At the r²SCAN+U level, Li7W5O16 (P1) shows a formation enthalpy of -2.23 eV/atom. Measurements on C5H12O4 (I-4) find a formation enthalpy of -920.5 kJ/mol (combustion calorimetry). At the HSE06 level, C₅H₁₂O₄ (I4̄, tetragonal) (remark: doubtful: it includes the strain energy of another functional's geometry) shows a formation enthalpy of -0.52 eV/atom. At the r²SCAN+rVV10 level, the In-Ga-Bi compound In₄GaBi₂ (Cmmm, orthorhombic) shows a formation enthalpy of 0.10 eV/atom. According to r²SCAN, the Sc-Ni-Ru compound Sc₆NiRu₅ (Immm, orthorhombic) has a formation enthalpy of -0.58 eV/atom. At the r²SCAN+rVV10 level, the zinc indium aluminum sulfide ZnInAlS₄ (I4̄, tetragonal) shows a formation enthalpy of -1.07 eV/atom. According to r²SCAN+U, Mn₂OF₃ (Amm2, orthorhombic) has a formation enthalpy of -2.62 eV/atom. According to r²SCAN+U, Gd2MnCrO6 (P21/c) has a formation enthalpy of -3.05 eV/atom. When Mg2SiO4 (forsterite, Pnma) is measured, the formation enthalpy is -2174.4 kJ/mol (298 K, assessed for consistency with phase equilibria). According to LDA, Mg₂SiO₄ (I4̄2d, tetragonal) (remark: doubtful: it includes the strain energy of another functional's geometry) has a formation enthalpy of -3.07 eV/atom. According to PBEsol, In₄BNP₄ (R3m, rhombohedral) has a formation enthalpy of 0.09 eV/atom. According to r²SCAN, YSc3Hf2N6 (C2/m) has a formation enthalpy of -2.08 eV/atom. At the r²SCAN+rVV10 level, C₁₅H₁₆N₂O₂ (P1̄, triclinic) shows a formation enthalpy of -0.16 eV/atom. According to r²SCAN+rVV10, LuBiB₁₅C₁₁N₁₅H₂₆Te₃ (P1, triclinic) has a formation enthalpy of -0.74 eV/atom. At the r²SCAN+U+rVV10 level, NaNiCl4 (P-1) shows a formation enthalpy of -1.08 eV/atom. According to r²SCANh, BaSr₄Lu₂Bi₄O₁₈ (P2₁, monoclinic) has a formation enthalpy of -2.25 eV/atom. At the HSE06 level, the sodium nickel oxide NaNiO₂ (Pna2₁, orthorhombic) shows a formation enthalpy of -1.25 eV/atom. Measurements on Sc5Pb3 (P63/mcm) find a formation enthalpy of -490.4 kJ/mol (high-temperature direct synthesis calorimetry). At the LDA level, the Sc-Pb compound Sc₅Pb₃ (P6₃/mcm, hexagonal) shows a formation enthalpy of -0.58 eV/atom. According to r²SCAN+U, the gallium molybdenum oxide GaMoO₄ (I4₁md, tetragonal) has a formation enthalpy of -2.03 eV/atom. According to r²SCAN, the Fe-Co-Ni compound Fe₂CoNi (Fm3̄m, cubic) has a formation enthalpy of -0.08 eV/atom. According to r²SCAN, the Sr-La-Zn compound SrLa₅Zn₄ (P4/mmm, tetragonal) has a formation enthalpy of -0.24 eV/atom. According to r²SCAN+U, the gallium vanadium oxide GaV₂O₄ (I4₁/amd, tetragonal) has a formation enthalpy of -2.37 eV/atom. According to r²SCANh, the calcium zinc phosphide CaZn₂P₂ (P3̄m1, trigonal) has a formation enthalpy of -0.87 eV/atom. According to r²SCAN+rVV10, the barium antimonide Ba₅Sb₄ (Cmce, orthorhombic) has a formation enthalpy of -1.32 eV/atom. According to MS1, In₃Ga₂B₂P₇ (R3m, rhombohedral) (remark: doubtful: it includes the strain energy of another functional's geometry) has a formation enthalpy of -0.03 eV/atom. At the r²SCAN level, the Ag-Au-Pd-Sn compound AgAu₄PdSn₂ (Pm, monoclinic) (Pm-ordered, unlike-pair fraction 67%) shows a formation enthalpy of -0.07 eV/atom.